Calculated properties

Q: What does PBE+U give for tetragonal yttrium silver manganese oxide Y2Ag2Mn3O10 in #139?
A: The largest spin moment on one atom is 3.180 μB.

Task: estimate the r2SCAN+rVV10 result for trigonal potassium terbium arsenide K3TbAs2 in #164.
Answer: density 2.73 g/cm³ and states at Fermi level 0.552 per eV per atom

Task: estimate the r²SCAN result for CsCu2I3 in Cmcm.
Answer: density 4.96 g/cm³, energy above competing phases 1 meV/atom and cohesive energy 2.78 eV/atom
Measurements on it find a density of 5.01 g/cm³ (single crystal).

Q: What does HSE06@PBE give for HgZnSeTe in P2 (-1.5% biaxial strain in the (001) plane)?
A: The computed band gap is 0.65 eV.

Q: What does r2SCAN+U give for monoclinic bismuth manganite (BiMnO3) in #15?
A: The computed least direct gap is 0.30 eV.
Experimentally, it has a band gap of 0.9 eV (monoclinic distorted perovskite, powder, soft X-ray emission and absorption).

Task: estimate the LAK result for rhombohedral lithium metaarsenate (LiAsO3) in #167.
Answer: computed smallest direct gap 3.190 eV

Task: estimate the PBEsol result for hexagonal Ge1 La2 Ni1 P1 in #194.
Answer: energy of formation -1.04 eV per atom

Q: What does r²SCAN give for cubic cobalt dihydride (CoH2) in #225?
A: The density is 6.06 g/cm³, the energy above competing phases is 148 meV/atom, the cohesive energy is 2.98 eV/atom and the states at Fermi level is 0.35 per eV per atom.